DFT results

r2SCAN meta-GGA run on La₂TaS₆ (space group P2₁/c, no. 14) finished: electrons per atom (filled shells, La 5d) = 1.7, electrons per atom (filled shells, La 4f) = 0.2, band centre from the Fermi level (filled shells, La 4f) = -1.44 eV, electrons per atom (filled shells, Ta 5d) = 3.5, electrons per atom (filled shells, S 3p) = 4.6, band centre from the Fermi level (filled shells, S 3p) = -2.07 eV
r2SCAN meta-GGA run on HfRhAl (space group Pnma, no. 62) finished: field gradient Vzz (Hf) = -16.4 ×10²¹ V/m², field gradient's asymmetry (Hf) = 0.28, quadrupole coupling size (Hf) = 1338 MHz, highest NQR line (Hf) = 284 MHz, field gradient Vzz (Rh) = -6.33 ×10²¹ V/m², field gradient's asymmetry (Rh) = 0.56
DFT (PBEsol) run on Mg₂GeO₄ (space group I4̄2d, no. 122) finished: volume = 12.1 Å³ per atom [lab value: Mg2GeO4 (Fd-3m): volume 10.01 Å³/atom (diffraction)]
r2SCAN meta-GGA run on BaYCuCoO5 (space group P4mm) finished: Neel temperature = 487 K, mean field temperature = 892 K, Curie Weiss temperature = -960 K, magnon bandwidth = 491 meV, fastest magnon speed = 64 km/s, slowest magnon speed = 24 km/s
r2SCAN + SOC run on K3ZnH5 (space group I4/mcm), electrons finished: Seebeck coefficient at 900 K (doping 1e+18 per cm³) = -706 μV/K, Seebeck coefficient at 900 K (doping 1e+19 per cm³) = -507 μV/K, Seebeck coefficient at 900 K (doping 1e+20 per cm³) = -311 μV/K, Seebeck coefficient at 900 K (doping 1e+21 per cm³) = -130 μV/K
r2SCAN meta-GGA run on monoclinic HfO2 (space group P21/c), S on O's site next to interstitial N (remark: S_O–N_i(+8) may not be converged; S_O–N_i can rearrange into a lower defect; a level of S_O–N_i may be missing) finished: metastable transition level above valence band (+8/+7) = -0.01 eV
r2SCAN + SOC run on TiS₅ (space group Cmcm, no. 63) (remark: The undoped crystal's own electrons and holes change the coefficient by 10 μV/K or more up to 10¹⁹ per cm³ at 300 K, up to 10¹⁹ at 600 K and up to 10²⁰ at 900 K, and the second set's often at heavier doping and lower temperature too. Those values, of which some even have their sign reversed, hang on the gap, and on giving electrons and holes the same relaxation time. r2SCAN usually makes a gap too narrow. HSE06 gives these bands a gap of 0.06 eV) finished: undoped conductivity over relaxation time (a, 300 K) = 6.9 ×10¹⁸ per Ω m s, undoped conductivity over relaxation time (a, 600 K) = 19 ×10¹⁸ per Ω m s, undoped conductivity over relaxation time (a, 900 K) = 30 ×10¹⁸ per Ω m s, undoped conductivity over relaxation time (b, 300 K) = 0.10 ×10¹⁸ per Ω m s, undoped conductivity over relaxation time (b, 600 K) = 0.13 ×10¹⁸ per Ω m s, undoped conductivity over relaxation time (b, 900 K) = 0.22 ×10¹⁸ per Ω m s
r2SCAN+U run on Ba2Ti2O5 (space group P4/mmm) finished: largest spin moment within a sphere = 0.38 μB
r2SCAN+rVV10 shifted to the HSE06 gap run on RbNa₂SbCl₆ (space group R3, no. 146) finished: refractive index at long wavelengths = 1.81, electronic permittivity = 3.28, refractive index at 589 nm = 1.87, birefringence at long wavelengths = 0.019, birefringence at 589 nm = 0.025, Abbe number = 19
r2SCAN + SOC run on MgIn2O4 (space group Imma), electrons finished: Seebeck coefficient at 300 K (doping 1e+18 per cm³) = -314 μV/K, Seebeck coefficient at 300 K (doping 1e+19 per cm³) = -136 μV/K, Seebeck coefficient at 300 K (doping 1e+20 per cm³) = -36 μV/K
r2SCAN+rVV10 run on LuGaSe2 (space group R-3m) finished: field gradient Vzz (Lu) = 0.21 ×10²¹ V/m², field gradient's asymmetry (Lu) = 0.00, quadrupole coupling size (Lu) = 18.1 MHz, highest NQR line (Lu) = 3.88 MHz, field gradient Vzz (Ga) = -0.52 ×10²¹ V/m², field gradient's asymmetry (Ga) = 0.00
r2SCAN meta-GGA run on UNiGa (space group P-62m), (0001) surface, ending in Ni2Ga3 over U3Ni finished: work function = 4.66 eV
r2SCAN meta-GGA run on TiCuAl (space group Cmcm, no. 63) finished: interband ε2 (0.5 eV) = 42, interband ε2 (0.75 eV) = 37, interband ε2 (1 eV) = 27, interband ε2 (1.25 eV) = 26, interband ε2 (1.5 eV) = 24, interband ε2 (2 eV) = 19
PBEsol+D3(BJ) run on ordered K₀.₅Rb₀.₅GaF₃ (space group P1, no. 1) (remark: doubtful: it includes the strain energy of another functional's geometry) finished: formation energy = -2.55 eV per atom
r2SCAN meta-GGA run on celestine (SrSO₄) (space group Pnma, no. 62) finished: lattice constant a = 8.357 Å, lattice constant b = 5.351 Å, lattice constant c = 6.880 Å [lab value: a = 8.371, b = 5.355, c = 6.87 Å (diffraction, on the paper's own axes)]
HSE06 hybrid DFT run on orthorhombic Ta₃N₅ finished: calculated least direct gap = 2.48 eV, calculated band gap with spin-orbit coupling = 2.28 eV, calculated least direct gap with spin-orbit coupling = 2.48 eV